Computed values

monoclinic CdRbScSe3 (P2_1/m, No. 11) by r2SCAN + SOC → energy separation between the VBM and the split-off band 0.33 eV, energy separation of the spin-split valence bands 0.00 meV, coefficient α of the SOC-induced valence-band spin splitting 0.00 eV Å, conduction-band spin splitting 0.00 meV, spin-splitting strength α in the conduction band 0.00 eV Å
(011) orthorhombic Ga2GeO5 surface (Pnnm, No. 58), top layer O, then GaO2 by r²SCAN → occupied surface-state level above the bulk VBM 0.43 eV, isotropic surface stress f (tensile positive) -0.7 N/m
monoclinic Ce2S6TiTl2 (C2/m, No. 12) by r2SCAN+rVV10 → absolute local spin moment on Ce including SOC 0.95 μ_B
(100) tetragonal Ba7Bi2GaO2 surface (I4/mmm, No. 139), d_slab = 7.9 Å by optPBE-vdW → WF 2.72 eV
amorphous aluminum hafnium tantalum oxide (Hf/(Al+Hf+Ta) = 0.3, Ta/(Al+Hf+Ta) = 0.05) by r2SCAN with HSE06's shift (remark: a learned potential made the glass) → calculated optical band gap (Tauc) 5.448 eV, n (λ = 633 nm) 1.861
triclinic F15YZr3 (P-1, No. 2) by HSE06 → calculated E_gap with SO coupling 8.11 eV
tetragonal CSnSr (P4/nmm, No. 129) by HSE06 → frequency of the lowest Γ-point optical mode (negative values denote imaginary frequencies) 72.94 cm-1
triclinic Cl6CuHgLi2 (P1, No. 1) by r²SCAN → average electron effective mass 17.00 mₑ
tetragonal AuHfZnZr (P4mm, No. 99) by SCAN+rVV10 (remark: doubtful: it includes the strain energy of another functional's geometry) → formation energy from the elements -0.49 eV atom⁻¹
orthorhombic AlPTi3 (Cmcm, No. 63) by r²SCAN → bulk modulus B 120 GPa
Sc6Sn2CO (Fm-3m) by r²SCAN → wavelength of the dip in R(λ) 600 nm, reflectivity at the bottom of the spectral dip 30 %
Ca3SbBO3 (P63/mmc), interstitial Cl by r2SCAN, against HSE06's band edges → acceptor ionisation energy (EA − EV) 1.13 eV, deepest defect transition level, from the nearer of the VBM and CBM 1.13 eV
Heusler AlHfNi2 (Fm-3m, No. 225) by r²SCAN → elastic tensor component C11 238 GPa, elastic tensor component C12 141 GPa, elastic tensor component C44 50.9 GPa
KTP-type FGaKO4P by r²SCAN → m*h,∥c 12 mₑ, hole effective mass along [100] 37 mₑ
BaFe2Se3 (Pnma) by PBE0 → calculated minimum direct energy gap 2.72 eV; vs measured: band gap 0.25 eV (single crystal, 300 K, optical conductivity onset from reflectivity)
rhombohedral CrO24P6Sn2Ti3 (R3, No. 146) by r2SCAN+U → E_hull 7 meV per atom, mass density 3.54 g/cm^3, spin-orbit-corrected formation energy per atom -2.600 eV atom⁻¹
tetragonal SbTbZr (I4/mmm, No. 139) by PBEsol+SOC → total magnetic moment per atom 2.03 Bohr magnetons per atom
Ca2RuH6 (Fm-3m) by r²SCAN → electron Fröhlich coupling constant 2.15, electron-polaron binding energy Eb 97 meV, electron polaron effective mass 1.1 mₑ, hole Fröhlich parameter αh 9.85, average ħω_LO 44 meV
(110) orthorhombic PS3Tl surface (Immm, No. 71), d_slab = 10.2 Å by optB88-vdW → surface electron affinity χ 3.99 eV
tetragonal AgAsIn2S2 (I-4m2, No. 119), point defect S_As, in the growth regime where the defect forms most readily by r2SCAN+rVV10 with HSE06 band edges → E_form at the VBM (q = +1) -0.44 eV, E_form at the VBM (q = 0) 0.34 eV
triclinic Fr3Se2Te2 (P-1, No. 2) by r2SCAN+rVV10 → formation energy from the elements -0.90 eV atom⁻¹
rhombohedral In2Nb2Rh3 (R-3m, No. 166) by r²SCAN → total magnetic moment per atom 0.17 Bohr magnetons per atom
monoclinic C4OsSc3 (C2/m, No. 12) by r2SCAN + SOC (remark: The undoped crystal's own electrons and holes change the coefficient by 10 μV/K or more up to 10²¹ per cm³ at 300 K, up to 10²¹ at 600 K and up to 10²¹ at 900 K, and the second set's often at heavier doping and lower temperature too. Those values hang on the overlap, and on giving electrons and holes the same relaxation time. r2SCAN can close a real gap. HSE06 gives these bands no gap) → undoped σ/τ along the least conducting axis at 300 K 59 ×10¹⁸ per Ω m s, undoped σ/τ along the least conducting axis at 600 K 61 ×10¹⁸ per Ω m s, undoped σ/τ along the least conducting axis at 900 K 64 ×10¹⁸ per Ω m s
VPt3 (Pm-3m), +1% uniaxial strain along [111] by r²SCAN → lattice parameter a 3.905 Å, mass density 17.75 g/cm^3, avg. NN distance rNN 2.749 Å, shortest Pt–neighbor distance in the first coordination shell 2.749 Å, distance from Pt to its farthest first-shell neighbor 2.772 Å, average Poisson strain -0.252 %; vs measured: unstrained VPt3 (Pm-3m): a = 3.879 Å (diffraction)
tetragonal As3CsMn4 (P4/mmm, No. 123) by r2SCAN shifted to the HSE06 gap → refractive index in the long-wavelength limit 3.03, high-frequency relative permittivity 9.17, 589 nm refractive index 3.53, long-wavelength birefringence 0.302, Δn at 589 nm 0.032, photon energy hν at the 1 per micron onset of direct absorption 1.22 eV
SiGe(110) with a PdTe2 overlayer by r²SCAN → interface energy per unit area 0.62 J/m²
stannite-type Cu2GeHgS4 by r²SCAN → frequency of the lowest Γ-point optical mode (negative values denote imaginary frequencies) 44.48 cm-1, mean κ_lat (T = 300 K) 1.968 W m⁻¹ K⁻¹, lattice thermal conductivity κ⊥ (normal to c) at 300 K 2.263 W m⁻¹ K⁻¹, average κL at 300 K (isotopically pure) 1.982 W m⁻¹ K⁻¹
tetragonal Ba2Ga3Pt4Sn (P-4m2, No. 115) by r²SCAN → plasma frequency 4.21 eV, square root of the mean-square Fermi velocity 5.38 ×10⁵ m/s, product of resistivity and mean free path 16.0 ×10⁻¹⁶ Ω m², minimum unscreened plasma frequency 2.27 eV, max. plasma freq. 4.90 eV, resistivity–mean free path product along the best axis 11.9 ×10⁻¹⁶ Ω m²
N-terminated diamond(100) with a La3Se4 overlayer by r2SCAN with HSE06 band edges (remark: this method failed its lab check) → Schottky barrier to the conduction band 3.46 eV, Schottky barrier to the valence band 1.83 eV
monoclinic Li6O7Zr2 (C2/c, No. 15) by r²SCAN (remark: without LO-TO splitting) → maximum zone-center phonon frequency (no LO-TO splitting) 819 cm-1
T′-CuO4Sm2 (I4/mmm, No. 139) by r2SCAN+U → net moment of the non-4f electrons 0.00 μB per formula unit
(130) orthorhombic GaHf3N surface (Cmcm, No. 63) by the study of adsorption in HSE06+D4 (starting from r2SCAN's structures) → energy change on hydrogen adsorption using the HSE06 hybrid functional with Grimme's D4 dispersion -1.50 eV